LaNi4Al (Cmmm) | r²SCAN | shear modulus 58 GPa | Young's modulus 152 GPa [measured: LaNi4Al (alloy, P6/mmm): shear modulus = 54.1 GPa (ultrasound)]
Cs3FeBr5 (I4/mcm) | r²SCAN+U+rVV10 | shear modulus 8.2 GPa | Young's modulus 20.6 GPa | Poisson coefficient 0.26 | D_calc 4.14 g/cm³ | incompressibility K 14.0 GPa | A^U 0.68
monoclinic AlTaO4 (aluminium tantalate) (P2/c) | r²SCAN | shear modulus 112 GPa | Young's modulus 289 GPa
hexagonal Cl9Cs3V2 (P63/mmc) | r²SCAN+U+rVV10 | shear modulus 8.6 GPa | Young's modulus 22.0 GPa | Poisson coefficient 0.28 | D_calc 3.43 g/cm³ | incompressibility K 16.6 GPa | A^U 0.39
Hf2NbMo3 (R-3m) | r²SCAN | shear modulus 68.9 GPa | Young's modulus 184 GPa | Poisson coefficient 0.34 | D_calc 11.1 g/cm³ | incompressibility K 192 GPa | A^U 0.05
PdAu2 (C2/m) | r²SCAN+rVV10 | shear modulus 34 GPa | Young's modulus 95 GPa
tetragonal MnO6RuSn (P42nm) | r²SCAN+U | shear modulus 106 GPa | Young's modulus 274 GPa | Poisson coefficient 0.29 | D_calc 6.38 g/cm³ | incompressibility K 208 GPa | A^U 1.7
C6H13Cl2NO (P-1) | r²SCAN+rVV10 | shear modulus 6.2 GPa | Young's modulus 16.0 GPa | Poisson coefficient 0.30 | D_calc 1.47 g/cm³ | incompressibility K 12.8 GPa | A^U 1.3
tetragonal Cu2GeMgTe4 (I-4) | r²SCAN | shear modulus 22 GPa | Young's modulus 56 GPa
rhombohedral B2CdMg2 (R-3m) | r²SCAN+rVV10 | shear modulus 56 GPa | Young's modulus 139 GPa
orthorhombic LiMgO4V (Cmcm) | LDA | shear modulus 61 GPa | Young's modulus 154 GPa
AlHf4Ta2N8 (I4/mmm) | r²SCAN | shear modulus 188 GPa | Young's modulus 461 GPa